Crystal  Space group  System  measured  Theory  Result
F6 Hg3 Si1 Te2  P-3m1  -  -  HSE06  computed E_g^dir 3.66 eV
B2 O7 Sc2 Sr1  R32  cell parameters taken from BaSc2B2O7  -  r²SCAN  computed smallest direct gap 4.766 eV
CaLaRh2Ge2  Pmma  -  -  r²SCAN  ρ_calc 6.97 g/cc; decomposition energy (negative if stable) 54 meV per atom; atomization energy per atom 4.98 eV/atom; density of states at the Fermi level 0.49 per eV per atom
Cu3 Ga3 I8 Te2  C222  -  -  a calculation of effective masses (r2SCAN on HSE06+D3's structure, without spin-orbit coupling)  smallest principal effective mass of holes 0.77 mₑ; maximum eigenvalue of the hole effective-mass tensor 12.22 mₑ; vertical energy spacing from the valence band edge to the next band below 0.05 eV; minimum energy separation to the next conduction band for states near the CBM 0.05 eV; minimum energy spacing between the highest and second-highest valence bands near the band edge 0.02 eV
KBeP  P4/nmm  -  -  HSE06  computed E_g^dir 2.02 eV
Al1 Co1 O6 Sm2  P2_1/c  -  -  r2SCAN+U  modulus of elasticity in shear 116 GPa; Young's modulus E 293 GPa
BaSr2Ti3O9  P4/mmm  -  -  mBJ  computed largest eigenvalue gap in the neighborhood of the Fermi level 2.786 eV; computed electronic gap between occupied and empty levels 2.786 eV
beta-cristobalite silica  I-42d  -  -  PBEsol  frequency of the lowest Γ-point optical mode (negative values denote imaginary frequencies) 138.6 cm⁻¹
Cl6 Co1 K2 V1  R-3  -  -  r2SCAN+U  net magnetic moment μ 0.60 μB/atom
F3 K1  R-3m  -  -  r2SCAN+rVV10  ρ_calc 2.84 g/cc; decomposition energy (negative if stable) -78 meV per atom; atomization energy per atom 2.50 eV/atom
Li2O  Fm-3m  at 2.5 GPa  -  PBEsol  conduction-band effective mass 0.50 mₑ
H2 Na3 O6 Os1  P2_1/m  -  volume 11.71 Å³/atom (293 K, diffraction)  r²SCAN  cell volume per atom 11.4 Å³/atom
Mn2O3  Pca21  -  Mn2O3 (bixbyite, Tl2O3 type, Ia-3): density 5.032 g/cm³ (298 K, X-ray density)  r2SCAN+U  ρ_calc 5.27 g/cc; decomposition energy (negative if stable) 66 meV per atom
Bi1 Gd1 O6 Sr2  P2_1/c  -  -  PBE+U  largest local magnetic moment (spin contribution) 6.830 μB
Cu1 Ge3 Li2 Y3  Amm2  -  -  r²SCAN  bulk modulus B_0 72 GPa
B2 Na1 P2  Pmm2  -  -  r²SCAN  net magnetic moment μ 0.00 μB/atom